r²SCAN+rVV10 run on Hf (0001) on a Sn-terminated orthorhombic perovskite-type SrSnO3 (010) substrate (remark: the interface didn't stay intact; this method failed its lab check) finished: work of separation (WoS) = 4.98 J m-2, interfacial work of adhesion (bounded above by 2γ of the metal) = 4.33 J m-2, contact angle = 0 degrees
r2SCAN meta-GGA run on TiAl3-type Pd3In finished: single-axis rms displacement u_rms (Pd, 298 K) = 0.084 angstrom, single-axis rms displacement u_rms (In, 298 K) = 0.082 angstrom
r²SCAN+rVV10 run on RbNbOBr2Cl2 (space group C2) finished: rubidium electric field gradient (Vzz) = 2.40 ×10²¹ V/m², ηQ(Rb) = 0.51, absolute value of eQV_zz/h at the rubidium nucleus = 7.73 MHz, highest NQR transition frequency for Rb = 4.03 MHz, niobium electric field gradient (Vzz) = -11.9 ×10²¹ V/m², ηQ(Nb) = 0.53
r²SCAN+U run on Cu7Mn11O24 (space group C2/m) finished: spontaneous magnetization = 0.96 T, degree of spin polarisation at the Fermi energy = 100 %
r2SCAN meta-GGA run on Ba3Ga3Si (space group Imm2) finished: bulk modulus = 30 GPa
r2SCAN meta-GGA run on orthorhombic ZnGeN2, temperature: 300 finished: κL along the highest-κ direction at 300 K (r2SCAN, BTE) = 66.61 W m-1 K-1, lattice contribution to the thermal conductivity at 300 K (directional average, single isotope per element, r2SCAN + BTE) = 68.65 W m-1 K-1, relative weight of four-phonon processes in the scattering of heat-conducting phonons at 300 K (r2SCAN Boltzmann transport) = 3.6 %, phonon mean free path at 50% cumulative lattice thermal conductivity at 300 K (BTE, r2SCAN) = 468.8 nm, BTE-calculated LTC along the a axis at 300 K using r2SCAN = 60.24 W m-1 K-1, lattice thermal cond. κ_latt ∥ b (T = 300 K, r2SCAN, Boltzmann eq.) = 64.00 W m-1 K-1
r²SCAN+rVV10 with HSE06 band edges run on Y2MoO6 (010)/CaF2 (110) stack, fit 2 finished: ΔEv (Y2MoO6 relative to CaF2) = 2.99 eV, ΔEc (Y2MoO6 relative to CaF2) = -3.17 eV
r²SCAN+U run on CaNiP2O7 (space group P-1), temperature: 300 K finished: cubic anharmonic force as a percentage of the harmonic force at classical thermal displacements = 13, percentage of the inverse lifetime of heat-carrying phonons due to four-phonon collisions = 14, percent of lattice heat conduction due to interband phonon tunneling = 24
the study of a defect (r²SCAN, against HSE06's band edges) run on LTA-type zeolite SiO2, point defect As_Si finished: ΔHf of the defect at EF = E_VBM + Eg/2 in its most favorable growth limit = 1.94 eV
r2SCAN meta-GGA run on Ni3PS (space group P21/m) finished: visible light transmission (VLT) through a 10 nm film = 38 %, width of the hyperbolic frequency range = 0.00 eV, absorptive part ε2 of the interband dielectric function averaged from 800 to 2500 nm = 34
r²SCAN+U run on KBaFeO3 (space group Cmce) finished: energy above the convex hull = 0.0 meV/atom, ρ_calc = 4.33 g/cc
r²SCAN+rVV10 with HSE06 band edges run on BiTaO4 (110)/hexagonal BN (0001) stack finished: ΔEv (BiTaO4 relative to BN) = -0.821 eV, ΔEc (BiTaO4 relative to BN) = -2.12 eV
GGA-PBEsol run on FeNi5As (space group P4/mmm), P = 5 GPa finished: cell length a = 3.540 angstrom, c-axis lattice parameter = 6.366 angstrom, ρ_calc = 8.828 g/cc, ⟨dNN⟩ = 2.352 angstrom, d_min(Fe–first shell) = 2.450 angstrom, first-shell Fe bond distance (max.) = 2.503 angstrom
r²SCAN with HSE06 band edges run on GeSi2O6 (space group C2/c), interstitial O, in the growth that favours it most finished: formation energy (EF = Eg/2) = 3.02 eV
revPBE run on wolframite NiWO4 finished: formation enthalpy = -1.53 eV atom⁻¹; vs experiment: formation enthalpy -1128 kJ/mol (298 K)
r²SCAN+U run on perovskite TmVO3 finished: bulk modulus = 208 GPa
r²SCAN+rVV10 run on Ba2AlBiAs (space group P21/m) finished: density of states at the Fermi energy including spin-orbit interaction = 0.40 per eV per atom
r²SCAN+rVV10 with HSE06 band edges run on MoSSe/ZrSe2 vdW heterojunction (remark: this method failed a lab check: barrier for holes) finished: ΔEv (ZrSe2 relative to MoSSe) = -0.355 eV
r²SCAN with HSE06 band edges run on type-II clathrate Ge, point defect Ga_Ge, Wyckoff position 96g (0.07, 0.07, 0.37), chemical potential limit giving the lowest defect formation energy finished: defect formation energy at the valence band maximum (q = 0) = 0.99 eV, defect formation energy at the valence band maximum (q = -1) = 1.25 eV
r2SCAN meta-GGA run on Am2Ti2O7 (space group Cmc21) finished: energy above the convex hull = 0.0 meV/atom, cohesive energy = 6.44 eV atom⁻¹, ρ_calc = 8.58 g/cc, formation energy per atom including spin-orbit coupling = -3.384 eV atom⁻¹
r²SCAN+U+rVV10 run on Rb3Ag2FeCl9 (space group P-3m1) finished: silver electric field gradient (Vzz) = 0.18 ×10²¹ V/m², ηQ(Ag) = 0.00, iron electric field gradient (Vzz) = 0.30 ×10²¹ V/m², ηQ(Fe) = 0.00
PET-OMat-S (machine-learned potential) run on SnVAsO6 (space group P312) (remark: not the ground state) finished: bulk modulus = 168 GPa
revPBE+D3 run on (NH4)6Sb4(SO4)3F12 (space group P3) finished: electronic dielectric constant = 2.60
GW (G₀W₀@r²SCAN) run on CdZnSe2 (space group P3m1) finished: calculated band gap Eg = 2.05 eV; vs experiment: CdZnSe2 (alloy, F-43m): band gap 2.1 eV (experimental value quoted from Adachi's 2009 compilation)
r²SCAN+U+rVV10 run on C4H20MnN4O18V6 (space group P-1) finished: effective hole mass 7° away from the [10−1] direction = 5.8 m_e, effective hole mass 13° away from the [101] direction = 42 m_e
HSE06 hybrid DFT run on Te0.933S0.067 (space group P3121), chemically disordered alloy finished: calculated band gap Eg = 0.69 eV
r²SCAN+rVV10 run on Fr2Ca3I8 (space group C2/m) finished: energy above the convex hull = 51 meV/atom, ρ_calc = 4.03 g/cc, formation energy per atom including spin-orbit coupling = -1.768 eV atom⁻¹
r2SCAN meta-GGA run on SrAu3Sn2 (space group C2/m) finished: strontium electric field gradient (Vzz) = 2.72 ×10²¹ V/m², ηQ(Sr) = 0.53, absolute value of eQV_zz/h at the strontium nucleus = 20.1 MHz, highest NQR transition frequency for Sr = 3.27 MHz
r²SCAN+SOC run on Mg3Se2S (space group Cc), n-type carriers finished: thermoelectric power (TEP) at 300 K with doping of 1e+18 per cubic centimetre = -309 μV/K, thermoelectric power (TEP) at 300 K with doping of 1e+19 per cubic centimetre = -132 μV/K, thermoelectric power (TEP) at 300 K with doping of 1e+20 per cubic centimetre = -37 μV/K
the learned potential PET-MAD, at its own relaxed structure and not DFT's run on SrGeN2 (space group I-42d) finished: V0 (MLIP-relaxed structure) = 14.36 Å³ per atom, MLIP formation energy (MLIP-relaxed structures) = -0.715 eV atom⁻¹, MLIP energy above competing phases (MLIP-relaxed structures) = 29 meV/atom
r²SCAN+rVV10 run on F-43m CuI(110) on I-42d CuAlTe2(110), fit 2 finished: work of separation (WoS) = 0.15 J m-2, distance between the closest film and substrate atoms = 2.58 angstrom, potential energy step across the interfacial dipole layer = 0.04 eV
MS2 run on fcc Ir, +3% isotropic strain within the (110) plane finished: density of electronic states g(E) within roughly 0.2 eV on either side of the Fermi level = 0.960 states/eV per atom, mean Fermi velocity ⟨vF⟩ = 7.460 10⁵ m/s, E(ε) − E(0) = 61.76 meV/atom, average of the two in-plane principal stresses (tension taken as positive) = 22.47 GPa